Measured properties

Researchers measured SrPd2Sb2 (room-temperature form, CaBe2Ge2 type, P4/nmm, 10 atoms per cell) and found that its unit cell volume is 229.6 Å³, or 22.96 Å³ per atom.

When Al3Zr (L12 (α′, metastable), Pm-3m, 4 atoms per cell) is measured, the unit cell volume is 66.43 Å³, or 16.61 Å³ per atom.

When CeRhAl4Si2 (tetragonal KCu4S3 type, P4/mmm, Z = 1, 20 K, neutron powder diffraction) is measured, the unit cell volume is 142.5 Å³, or 17.81 Å³ per atom.

When FeNi3 (Cu3Au (L1_2) type, Pm-3m, 4 atoms per cell, ordered state) is measured, the unit cell volume is 44.82 Å³, or 11.21 Å³ per atom.